Computed values

| compound | symmetry | system | theory | cell volume per atom [Å^3/atom] | experiment |
|---|---|---|---|---|---|
| scheelite-type potassium periodate | - | - | HSE06+D3 | 16.7 | volume 17.49 Å³/atom (diffraction) |
| AlCuSSe | I2₁2₁2₁ | biaxially strained by +1% in the (010) plane | PBEsol | 19.9 | - |
| AsFrO₄Sr | P2₁/m | - | r2SCAN | 20.5 | - |
| Ag₅La₆Y | Cmmm | - | r2SCAN | 28.7 | - |
| CuAl3P2Se2 | P-4m2 | - | r2SCAN | 21.0 | - |
| tin dioxide | Pbcn | - | r²SCAN+rVV10 | 11.9 | SnO2 (P42/mnm): volume 11.91 Å³/atom (diffraction) |
| K₂SSb₂SeTe₂ | P1 | - | r2SCAN | 36.8 | - |
| Ge₃Sn | P4̄m2 | - | r²SCAN+rVV10 | 25.5 | - |